DFT results

GGA-PBEsol gives cubic Mn3Al2C (space group P4132, No. 213) a net spin moment of 0.80 μB/atom.
r²SCAN gives indium tin oxide glass (In0.83Sn0.17O1.585) (remark: a learned potential made the glass) a static dielectric constant ε0 of 16.417.
r2SCAN+rVV10 shifted to the HSE06 gap predicts that triclinic C16H12ClNO3 (space group P-1, No. 2) has a long-wavelength refractive index of 1.80, an optical permittivity ε_opt of 3.25, a real part of the complex refractive index at 589 nm of 1.86, a long-wavelength refractive-index anisotropy of 0.228, a double refraction for 589 nm light of 0.265 and an Abbe number Vd of 19.
HSE06+D3 predicts that rock salt SrS has a theoretical smallest direct gap of 3.88 eV, a theoretical SOC-corrected band gap of 3.31 eV, a calculated density of 3.80 g cm⁻³ and a ΔE vs. competing phases of -386 meV/atom. Experimentally, it has a smallest direct gap of 4.83 eV (NaCl structure, 2 K, at X), a band gap of 4.1 eV and a density of 3.7 g/cm³ (cubic, 288 K).
r²SCAN predicts that monoclinic ZnGa (space group C2/m, No. 12) has a Zn 3d contribution to N(EF) in states per eV per Zn atom of 0.010, a Ga 4s contribution to N(EF) in states per eV per Ga atom of 0.080 and a Ga 4p contribution to N(EF) in states per eV per Ga atom of 0.30.
r2SCAN+rVV10 with HSE06 band edges gives the AlP (110) [F-43m]/KLaO2 (10-14) [R-3m] heterojunction a valence band offset of AlP with respect to KLaO2 of 1.78 eV and a conduction band offset of AlP with respect to KLaO2 of -1.09 eV.
r2SCAN+U+rVV10 predicts that trigonal PbMnBr6 (space group P-31m, No. 162) has a principal component of the electric field gradient at the lead site of -14.2 ×10²¹ V/m², a quadrupole asymmetry parameter for lead of 0.00, a principal component of the electric field gradient at the manganese site of 0.087 ×10²¹ V/m², a quadrupole asymmetry parameter for manganese of 0.01, an abs(CQ) for Mn of 0.696 MHz and a highest Mn NQR frequency of 0.209 MHz.
r²SCAN gives hexagonal CaTaB4 (space group P6/mmm, No. 191) a bulk modulus B of 200 GPa.
r2SCAN with HSE06 band edges gives substitutional Eu on the Mg site (Eu_Mg) in orthorhombic MgSeO3 (space group Pnma, No. 62) (remark: further charges may be stable) an emission bandwidth at room temperature for electron capture by a center of charge +1 of 0.54 eV.
r²SCAN predicts that N-terminated diamond (100) with a La overlayer has a γ_int of 0.65 J/m2.
HSE06+SOC gives holes in tetragonal Ba4Bi2O (space group I4mm, No. 107) a thermoelectric power at 900 K and a carrier density of 1e+18 cm⁻³ of 194 μV/K, a thermoelectric power at 900 K and a carrier density of 1e+19 cm⁻³ of 280 μV/K and a thermoelectric power at 900 K and a carrier density of 1e+20 cm⁻³ of 120 μV/K.
r²SCAN predicts that orthorhombic YSc2Ga4 (space group Immm, No. 71) has an interband contribution to ε2 at 0.5 eV of 35, an interband contribution to ε2 at 0.75 eV of 28, an interband contribution to ε2 at 1 eV of 24, an interband contribution to ε2 at 1.25 eV of 22, an interband contribution to ε2 at 1.5 eV of 28 and an interband contribution to ε2 at 2 eV of 14.
r²SCAN gives hexagonal RhZn2Al6 (space group P-62m, No. 189) an unscreened Drude plasma energy of 6.26 eV, a minimum unscreened plasma energy over polarizations of 4.99 eV, an energy of the lowest plasmon mode of 16.82 eV, a plasmonic figure of merit −ε′/ε″ at 633 nm of 0.12, a percentage of solar radiation absorbed by an opaque slab of 30 % and a luminous transmittance of a 10 nm thick film of 9 %.
r²SCAN gives orthorhombic Mg6AgSn5 (space group Cmmm, No. 65) a L* (CIELAB colour) of 89, a redness (a*) of 5, a b* of 0.00 and a CIE 1976 a,b chroma of 5.
r²SCAN predicts that Pb2EuAl3O8 (space group Pn-3m) has a principal component of the electric field gradient at the lead site of -41.8 ×10²¹ V/m², a quadrupole asymmetry parameter for lead of 0.00, a principal component of the electric field gradient at the aluminum site of -1.67 ×10²¹ V/m², a quadrupole asymmetry parameter for aluminum of 0.64, an abs(CQ) for Al of 5.93 MHz and a highest Al NQR frequency of 1.67 MHz.
r2SCAN with HSE06 band edges predicts that substitutional Cl on the O site (Cl_O) in monoclinic Li3NbO4 (space group P2/c, No. 13) (4g site at (0.26, 0.14, 0.02), under growth conditions most favorable to the defect) (remark: further charges may be stable) has an energy of formation for net charge 0 with the electron chemical potential at the VBM of 2.23 eV and an energy of formation for net charge -1 with the electron chemical potential at the VBM of 6.54 eV.
HSE06+D3 predicts that a sheet of GaTeSiAs (two layers, parallel, Te over Te) (remark: doubtful) has an ionisation energy of 5.78 eV.
r²SCAN predicts that monoclinic NaOs(PO4)2 (space group C2/m, No. 12) has an effective mass of electrons of 11.00 mₑ.
PBEsol+SOC gives T′-La2CuO4 (space group I4/mmm, No. 139) a D(E) averaged from about 0.2 eV below to about 0.2 eV above EF of 0.135 states/eV per atom.
HSE predicts that K on Cd's site in KCdSb (space group P4/nmm) has a trap level Et − Ev (0/-1) of 0.03 eV and a trap depth Ec − Et (0/-1) of 0.34 eV.
r²SCAN predicts that trigonal TlAlW2O8 (space group P-3m1, No. 164) has a principal component of the electric field gradient at the tungsten site of 4.98 ×10²¹ V/m² and a quadrupole asymmetry parameter for tungsten of 0.00.
r²SCAN gives a neutral Mn interstitial in MnAu5Cu (space group P4/mmm) (28-atom cell) a displacement d_max of the most displaced host atom of 2.801 Å.
r2SCAN+U+rVV10 gives monoclinic LiTl2CrBr6 (space group P21/c, No. 14) a principal component of the electric field gradient at the chromium site of -0.085 ×10²¹ V/m², a quadrupole asymmetry parameter for chromium of 0.32, an abs(CQ) for Cr of 0.308 MHz and a highest Cr NQR frequency of 0.156 MHz.
r²SCAN gives triclinic Ti3NbIr (space group P-1, No. 2) a DOS at EF with SOC of 1.02 per eV per atom and a cohesive energy per atom with spin-orbit coupling (SOC) of 5.77 eV atom⁻¹.
GGA-PBEsol gives tetragonal Sc3RuAg2 (space group P4/mmm, No. 123) (under uniaxial strain of -1% in the [001] direction) (remark: without LO-TO splitting) a top zone-centre optical mode of 294 cm⁻¹.
r²SCAN gives monoclinic Bi2CuRuO6 (space group P21/c, No. 14) a magnitude of the Cu spin magnetic moment with spin-orbit coupling of 0.50 μB and a magnitude of the Ru spin magnetic moment with spin-orbit coupling of 1.08 μB.
revTPSS predicts that hcp Tm (space group P63/mmc, No. 194) has a vL of 3.10 km/s, a vT of 1.86 km/s and a Debye characteristic temperature of 199 K. Experimentally, it has a longitudinal speed of sound of 3.009 km/s (293 K), a transverse speed of sound of 1.809 km/s (293 K) and a Debye temperature of 200 K (low-temperature limit).
r2SCAN+rVV10 predicts that triclinic NbI5 (space group P-1, No. 2) has a Bader volume averaged over Nb sites of 14.3 Å3 and a Bader volume averaged over I sites of 43.3 Å3.
r²SCAN predicts that cubic Co4InS8 (space group F-43m, No. 216) has a volume-normalised absorption cross-section of a small spherical particle in water over 400–700 nm of 14 μm²/μm³ and a volume-normalised absorption cross-section of a small spherical particle in water over 700–1350 nm of 3.5 μm²/μm³.
r²SCAN predicts that Y6SbP2Se3 (space group C2/m) has an Y 4d contribution to N(EF) in states per eV per Y atom of 0.53, a Sb 5s contribution to N(EF) in states per eV per Sb atom of 0.005, a Sb 5p contribution to N(EF) in states per eV per Sb atom of 0.11, a P 3p contribution to N(EF) in states per eV per P atom of 0.046 and a Se 4p contribution to N(EF) in states per eV per Se atom of 0.067.
r2SCAN+rVV10 predicts that triclinic NaZn(OH)3·3H2O (space group P-1, No. 2) has an effective mass of electrons of 0.52 mₑ.
HSE predicts that monoclinic CdC4N2H4Cl2(100) (space group C2/m, No. 12) (5.8 Å thick) has a theoretical Eg of 3.62 eV.